Simulation summary

CrMoCl6 (R3) by r2SCAN+rVV10 => density 3.23 g/cm³, energy above competing phases 8 meV/atom, cohesive energy 3.62 eV/atom
KCuH2 (C2/c), temperature: 600, bands: hse06, doping: 21 by Boltzmann transport with scattering in proportion to the density of states (r2SCAN's bands fitted to HSE06's, with spin-orbit coupling) => Seebeck coefficient with 10²¹ electrons per cm³ at 600 K, with scattering in proportion to the density of states -23 μV/K, Seebeck coefficient with 10²¹ holes per cm³ at 600 K, with scattering in proportion to the density of states 126 μV/K
Be (P63/mmc) by GGA-PBE => resistivity times mean free path, ρλ (along c) 25.22 10⁻¹⁶ Ω m²
MgPdPtCu (F-43m) by r²SCAN => volume 14.2 Å³/atom
CsNaCdO2 (Pnma) by DD-r2SCANH with spin-orbit coupling => excess of the least direct gap over the band gap by DD-r2SCANH 0.00 eV
ZrTiSi2 (Pmn21), (100) surface plane, thickness t = 3.7 Å by GGA-PBE (remark: doubtful: it includes the strain energy of another functional's geometry) => surface energy 1.87 J/m2
Cs2NaLaI6 (P21/c) by GGA-PBE => density 3.98 g/cm³, energy above competing phases -7 meV/atom, cohesive energy 2.99 eV/atom; vs measured: Cs2NaLaI6 (elpasolite): density 4.2 g/cm³ (approximate value, Ce-doped)
(HNO3)2(Cl2) (P21/c) by r2SCAN+D4 => density 1.93 g/cm³, energy above competing phases 31 meV/atom
Cr2B2O5 (P-1) by r2SCAN+U => net moment 0.00 μB/atom
AuAlGa (R-3m), 2/2 superlattice by r²SCAN => bulk modulus 108 GPa
Sc3ZrCu4 (Im-3m) by r²SCAN => energy of formation -0.22 eV/atom
WIr5P (P4/mmm) by r²SCAN => shear modulus 172.9 GPa, Young's modulus 442 GPa
AuGaBi (Cmce) by r²SCAN => shear modulus 14 GPa, Young's modulus 39 GPa
Ra3(O2)F4 (P21/c) by HSE => calculated band gap 4.56 eV
NbMoO4 (I41md) by r²SCAN => density 5.92 g/cm³, energy above competing phases 43 meV/atom, cohesive energy 6.34 eV/atom
wurtzite MnO (P63mc) by GGA-PBE => volume 12.8 Å³/atom; vs measured: volume 13.26 Å³/atom (diffraction)
palladium (Fm-3m), under uniaxial strain of +2.4% in the [001] direction by DFT-LDA => volume 14.1 Å³/atom; vs measured: unstrained Pd (Fm-3m): volume 14.71 Å³/atom (diffraction)
GdIrH2 (P63/mmc) by r²SCAN => volume 13.5 Å³/atom
nitratine (NaNO3) (R-3c), at 7.5 GPa by HSE06@PBE => calculated smallest direct gap 5.644 eV
Ni2Si (I4/mmm) by r²SCAN => energy of formation -0.38 eV/atom; vs measured: Ni2Si (Pnma): formation enthalpy -33.6 kcal/mol (298 K)
zirconium monotelluride (P63/mmc) by r²SCAN => volume 24.2 Å³/atom; vs measured: ZrTe (P-6m2): volume 23.63 Å³/atom (diffraction)
ScAuZn2 (F-43m) by GGA-PBEsol => energy of formation -0.49 eV/atom
CrTiTe2 (P-3m1) by r²SCAN => density 6.28 g/cm³, energy above competing phases 107 meV/atom, cohesive energy 3.72 eV/atom, states at Fermi level 0.47 per eV per atom
InGa3 (Pmn21) by r²SCAN => net moment 0.00 μB/atom
KCuZrTe3 (Cmcm) by GGA-PBE => net moment 0.00 μB/atom
HPbOCl (C2/m), sheet, 1 layer by rev-vdW-DF2 => cleavage energy 0.44 J/m2
Sn5Ge3 (Cm) by rSCAN => calculated band gap 0.00 eV
Li2CuAlP2 (P-4m2) by r2SCAN+rVV10 => density 3.13 g/cm³, energy above competing phases 45 meV/atom, cohesive energy 3.66 eV/atom
Si2Bi3PO14 (P1) by GGA-PBEsol => mean electron mass 0.62 m_e
CoAs (P63/mmc) by PET-OMAD-S (machine-learned potential) => volume 13.3 Å³/atom; vs measured: CoAs (Cmcm): volume 13.43 Å³/atom (diffraction)
titanium disulfide (P-3m1), freestanding sheet, layer count 3 by PBE+D3(BJ) => mean distance to the nearest neighbour 2.412 Å, height between the outermost atoms 14.02 Å, mean spacing of the layers 5.574 Å
PbFeF7 (C2/m), transition: Néel by PBE force theorem, mean field => mean-field Néel temperature by the force theorem 188 K